Compound, Symmetry, System, experiment, Theory, Remark, Result
In₂AsSe, R3̄m, "neutral As vacancy (V_As), As-rich chemical potentials", -, r2SCAN meta-GGA, -, formation energy E_f 1.72 eV
Cs₃AmF₇, Cm, -, -, r2SCAN meta-GGA, -, atomic volume 23.4 Å^3/atom
Sc₃IrO₆, R3̄, p-type carriers, -, r²SCAN + spin-orbit coupling, "The holes are so heavy that they may hop rather than move in bands, which the calculation assumes", absolute Seebeck coefficient S(T = 900 K) at doping level N = 1e+18 cm⁻³ 834 μV K⁻¹; absolute Seebeck coefficient S(T = 900 K) at doping level N = 1e+19 cm⁻³ 636 μV K⁻¹; absolute Seebeck coefficient S(T = 900 K) at doping level N = 1e+20 cm⁻³ 437 μV K⁻¹; absolute Seebeck coefficient S(T = 900 K) at doping level N = 1e+21 cm⁻³ 235 μV K⁻¹
C₁₂H₁₂F₄CuN₂, P1̄, -, -, rVV10, doubtful, electron effective mass m* 4.15 m_0
ErCl3, C2/m, at 300 K, -, r²SCAN+rVV10, -, "κ_lat (a axis) 1.6 W/(m K); κL,b 1.5 W/(m K); lattice part of the thermal conductivity along c 0.67 W/(m K)"
Nb₇Sn, I4/mmm, -, -, HSE06 hybrid DFT, -, formation enthalpy -0.08 eV per atom
C₂₄H₄₀CoN₂Si₂, P1̄, -, -, r²SCAN+rVV10, -, on-site magnetic moment m_Co 0.81 μ_B
A15 Cr₃Pt, -, at 2.5 GPa, Cr3Pt (Pm-3n) at ambient pressure: volume = 13.03 Å³/atom (diffraction), MACE-MPA-0 (machine-learned potential), -, atomic volume 12.8 Å^3/atom
KNaCuSi4O10, P-1, -, -, r2SCAN meta-GGA, -, electron effective mass at 3° from the a axis 6.0 m_0; electron m* at 13° relative to the a–b plane normal 27 m_0
InSe (0001) [P6̄m2] contacted by hexagonal ZrB₂ (0001), -, -, -, r²SCAN+rVV10 with HSE06 band edges, this method failed a lab check: a barrier's change between two metals on one substrate, Schottky barrier Φn 0.51 eV; Schottky barrier Φp 0.59 eV
Cu₃AsSe₃S, R3m, at 2 GPa, -, DFT (PBEsol), -, softest optical mode frequency at q = 0 (negative if unstable) 54.58 1/cm
HfPd₂In, P4/mmm, -, -, DFT (PBEsol), without LO-TO splitting, highest optical phonon frequency at Γ 165 1/cm
CuAu₂InO₆, C2/c, -, -, r²SCAN+rVV10 shifted to the HSE06 gap, -, calculated absorption onset relative to the band gap 0.24 eV; photon energy at which the direct absorption coefficient reaches 10 μm⁻¹ 2.24 eV; direct contribution to the absorption coefficient at 589 nm 2.2 per μm; ideal solar conversion efficiency of a 0.5 micron thick PV cell without phonon-assisted absorption 17.8 %
CaPdSi, P2₁/c, -, -, r2SCAN meta-GGA, -, (1/ρ)(dρ/dT) at 300 K 0.36 % per K; resistivity ρ at T = 77 K 11 micro-ohm cm; 300 K resistivity of a 8 nm line along the most conductive of the three axes 84 micro-ohm cm; 300 K current-weighted mean free path of conduction electrons 4.8 nm; Drude relaxation time at 300 K 8.6 fs; Wiedemann–Franz electronic thermal conductivity at 300 K 11 W/(m K)
ErFe₂Si₂, I4/mmm, (001) in-plane biaxial strain of -1%, -, r2SCAN meta-GGA, doubtful: it relaxed to a cell whose proportions differ from the given one's by over 8%, net magnetization 1.53 Bohr magnetons per atom
Nb₂V₃Ru, R3̄m, -, -, r2SCAN meta-GGA, -, interband contribution to ε2 at 0.5 eV 55; interband contribution to ε2 at 0.75 eV 46; interband contribution to ε2 at 1 eV 41; interband contribution to ε2 at 1.25 eV 37; interband contribution to ε2 at 1.5 eV 42; interband contribution to ε2 at 2 eV 40